| Compound | Symmetry | Case | experiment | Functional | Volume per atom [Å³/atom] |
|---|---|---|---|---|---|
| LaPdIn | P-6m2, no. 187 | - | - | SCAN+rVV10 | 25.0 |
| Hf3NbO8 | Cmmm | -2% uniaxial strain along [001] | - | MACE-MPA-0 (machine-learned potential) | 10.8 |
| Ca3V2Si4O14 | C2/c | - | - | r2SCAN+U | 11.8 |
| rock-salt EuSe | Fm-3m, no. 225 | - | volume = 29.66 Å³/atom (diffraction) | BLYP | 30.6 |